First-principles data

With r2SCAN+rVV10, we obtain for La2Ge2Se (R-3m) a V/N of 25.7 Å³/atom.
Calculations on D03 Cu3Sb with r²SCAN yield a V/N of 14.7 Å³/atom.
With PBE+D3(BJ), we obtain for CaSi2Ge2 (P-3m1) a V/N of 20.6 Å³/atom.
Calculations on Hf2Mn4Si3 (Amm2) with r²SCAN yield a V/N of 14.8 Å³/atom.
With GGA-PBE, we obtain for CsVP2S7 (C2) a V/N of 27.6 Å³/atom. When it is measured, the volume is 24.78 Å³/atom (293 K, diffraction).
Calculations on KBa (P-3m1) with r²SCAN yield a V/N of 71.9 Å³/atom.
Calculations on ZrO2 (P4_2/nmc) (at 2.5 GPa) with GGA-PBE yield a V/N of 11.4 Å³/atom. In the lab, ZrO2 (P42/nmc) at ambient pressure shows a volume of 11.16 Å³/atom (diffraction).
With PBE+D3, we obtain for LiC (Immm) a V/N of 11.6 Å³/atom. Experimentally, it has a volume of 11.99 Å³/atom (diffraction).
Calculations on AgAuBr2 (Ibam) with vdW-DF-cx yield a V/N of 26.1 Å³/atom.
Calculations on BaSi (Cmcm) with GGA-PBE yield a V/N of 31.6 Å³/atom. Experimentally, it has a volume of 30.97 Å³/atom (diffraction).
Calculations on NbV2B6 (R-3m) with GGA-PBEsol yield a V/N of 8.2 Å³/atom.
With r2SCAN+rVV10, we obtain for Au5Ga4Sb3 (R-3m) a V/N of 21.2 Å³/atom.